The first electron affinity of the fluorine (F) atom is 3.40 eV. Neon (Ne) has no positive first electron affinity: its atomic anion is unbound. Sodium (Na)'s first electron affinity is 0.55 eV. The first electron affinity of magnesium (Mg) is not positive, as its atom forms no stable anion. The first electron affinity of aluminum (Al) is 0.43 eV. What is the first electron affinity of silicon (Si)? It is 1.39 eV. The first electron affinity of the phosphorus (P) atom is 0.75 eV. The element sulfur (S) has a first electron affinity of 2.08 eV. Chlorine (Cl) has a first electron affinity of 3.61 eV. The first electron affinity of argon (Ar) is not positive, as its atom forms no stable anion.